Simulation summary

We ran r²SCAN on MgHfIrPd (F-43m) and found that its plasma frequency is 5.99 eV, its rms Fermi velocity is 7.13 ×10⁵ m/s and its resistivity times mean free path is 10.2 ×10⁻¹⁶ Ω m².

We ran r²SCAN on Ba<sub>3</sub>ScSb<sub>2</sub>O<sub>9</sub> (P-3m1) and found that its plasma frequency is 2.06 eV, its rms Fermi velocity is 4.46 ×10⁵ m/s, its resistivity times mean free path is 57.1 ×10⁻¹⁶ Ω m², its lowest plasma frequency is 0.79 eV, its highest plasma frequency is 2.46 eV and its resistivity times mean free path along best axis is 41.6 ×10⁻¹⁶ Ω m².

When TbPo (Fm-3m) is calculated with r2SCAN+rVV10, the plasma frequency is 5.56 eV, the rms Fermi velocity is 7.57 ×10⁵ m/s and the resistivity times mean free path is 12.7 ×10⁻¹⁶ Ω m².

When Ca<sub>5</sub>In<sub>4</sub>Sb<sub>5</sub> (P4nc) is calculated with r2SCAN+rVV10, the plasma frequency is 1.41 eV, the rms Fermi velocity is 1.85 ×10⁵ m/s, the resistivity times mean free path is 50.5 ×10⁻¹⁶ Ω m², the lowest plasma frequency is 1.32 eV, the highest plasma frequency is 1.58 eV and the resistivity times mean free path along best axis is 46.0 ×10⁻¹⁶ Ω m².

When YNb<sub>2</sub>Fe<sub>9</sub> (R-3m) is calculated with r²SCAN, the plasma frequency is 2.60 eV, the rms Fermi velocity is 2.49 ×10⁵ m/s, the resistivity times mean free path is 19.8 ×10⁻¹⁶ Ω m², the lowest plasma frequency is 2.06 eV, the highest plasma frequency is 2.83 eV and the resistivity times mean free path along best axis is 16.8 ×10⁻¹⁶ Ω m².

We ran r²SCAN on La<sub>2</sub>Ag<sub>4</sub>Al<sub>5</sub> (Fmmm) and found that its plasma frequency is 3.16 eV, its rms Fermi velocity is 4.79 ×10⁵ m/s, its resistivity times mean free path is 25.8 ×10⁻¹⁶ Ω m², its lowest plasma frequency is 2.60 eV, its highest plasma frequency is 3.43 eV and its resistivity times mean free path along best axis is 21.3 ×10⁻¹⁶ Ω m².

We ran r²SCAN on ScTi3N4 (Cmmm) and found that its plasma frequency is 5.97 eV, its rms Fermi velocity is 5.93 ×10⁵ m/s, its resistivity times mean free path is 8.60 ×10⁻¹⁶ Ω m², its lowest plasma frequency is 5.92 eV, its highest plasma frequency is 6.03 eV and its resistivity times mean free path along best axis is 8.47 ×10⁻¹⁶ Ω m². In the lab, Ti0.75Sc0.25N (alloy, Fm-3m) shows a plasma energy of 6.7 eV (film, spectroscopic ellipsometry).

We ran r²SCAN on Ti2NbB6 (P6/mmm) and found that its plasma frequency is 6.23 eV, its rms Fermi velocity is 7.58 ×10⁵ m/s, its resistivity times mean free path is 9.85 ×10⁻¹⁶ Ω m², its lowest plasma frequency is 6.21 eV, its highest plasma frequency is 6.27 eV and its resistivity times mean free path along best axis is 9.65 ×10⁻¹⁶ Ω m².

We ran r²SCAN on Y<sub>2</sub>ZrNbN<sub>4</sub> (P2/m) and found that its plasma frequency is 5.18 eV, its rms Fermi velocity is 6.32 ×10⁵ m/s, its resistivity times mean free path is 12.2 ×10⁻¹⁶ Ω m², its lowest plasma frequency is 4.71 eV, its highest plasma frequency is 5.41 eV and its resistivity times mean free path along best axis is 11.1 ×10⁻¹⁶ Ω m².

We ran r²SCAN on Ba<sub>2</sub>ScPd<sub>4</sub>Sn<sub>3</sub> (P-4m2) and found that its plasma frequency is 3.17 eV, its rms Fermi velocity is 4.32 ×10⁵ m/s, its resistivity times mean free path is 22.3 ×10⁻¹⁶ Ω m², its lowest plasma frequency is 1.70 eV, its highest plasma frequency is 3.69 eV and its resistivity times mean free path along best axis is 16.6 ×10⁻¹⁶ Ω m².

When MnPt<sub>15</sub>In<sub>4</sub> (P4/mmm) is calculated with r²SCAN, the plasma frequency is 3.82 eV, the rms Fermi velocity is 3.20 ×10⁵ m/s, the resistivity times mean free path is 12.0 ×10⁻¹⁶ Ω m², the lowest plasma frequency is 2.99 eV, the highest plasma frequency is 4.17 eV and the resistivity times mean free path along best axis is 10.2 ×10⁻¹⁶ Ω m².

When CuMgSnS<sub>4</sub> (Imma) is calculated with r²SCAN, the plasma frequency is 2.13 eV, the rms Fermi velocity is 2.41 ×10⁵ m/s, the resistivity times mean free path is 27.2 ×10⁻¹⁶ Ω m², the lowest plasma frequency is 2.02 eV, the highest plasma frequency is 2.21 eV and the resistivity times mean free path along best axis is 25.7 ×10⁻¹⁶ Ω m².

When NbGe<sub>2</sub> (I4/mmm) is calculated with r²SCAN, the plasma frequency is 5.48 eV, the rms Fermi velocity is 8.18 ×10⁵ m/s, the resistivity times mean free path is 13.9 ×10⁻¹⁶ Ω m², the lowest plasma frequency is 4.65 eV, the highest plasma frequency is 5.85 eV and the resistivity times mean free path along best axis is 12.6 ×10⁻¹⁶ Ω m².

When SrCu<sub>2</sub>Sb<sub>2</sub>O<sub>4</sub>Se<sub>2</sub> (I4/mmm) is calculated with r2SCAN+rVV10, the plasma frequency is 2.69 eV, the rms Fermi velocity is 4.07 ×10⁵ m/s, the resistivity times mean free path is 29.2 ×10⁻¹⁶ Ω m², the lowest plasma frequency is 0.43 eV, the highest plasma frequency is 3.28 eV and the resistivity times mean free path along best axis is 19.8 ×10⁻¹⁶ Ω m².

When Ta<sub>4</sub>AlC<sub>2</sub> (Cmcm) is calculated with r²SCAN, the plasma frequency is 3.37 eV, the rms Fermi velocity is 4.21 ×10⁵ m/s, the resistivity times mean free path is 20.2 ×10⁻¹⁶ Ω m², the lowest plasma frequency is 2.52 eV, the highest plasma frequency is 4.34 eV and the resistivity times mean free path along best axis is 12.2 ×10⁻¹⁶ Ω m².

When LiCe2Ir4Si3 (P-4m2) is calculated with r²SCAN, the plasma frequency is 2.68 eV, the rms Fermi velocity is 2.11 ×10⁵ m/s, the resistivity times mean free path is 18.0 ×10⁻¹⁶ Ω m², the lowest plasma frequency is 2.47 eV, the highest plasma frequency is 2.78 eV and the resistivity times mean free path along best axis is 17.2 ×10⁻¹⁶ Ω m².